When Ga2S3 (Cc) is measured, the bulk modulus is 49 GPa (powder, high-pressure X-ray diffraction data of Lai et al.). Within r2SCAN+rVV10, Ga$_2$S$_3$ (Cmc2$_1$) is found to have a calculated change in the smallest direct energy gap per unit volumetric strain of 1.11 eV and a modulus of hydrostatic compression of 35.9 GPa.
Zn2SiTe4 (I-42m) was studied in r2SCAN+rVV10, where its calculated change in the smallest direct energy gap per unit volumetric strain equals 1.22 eV and its modulus of hydrostatic compression equals 35.8 GPa.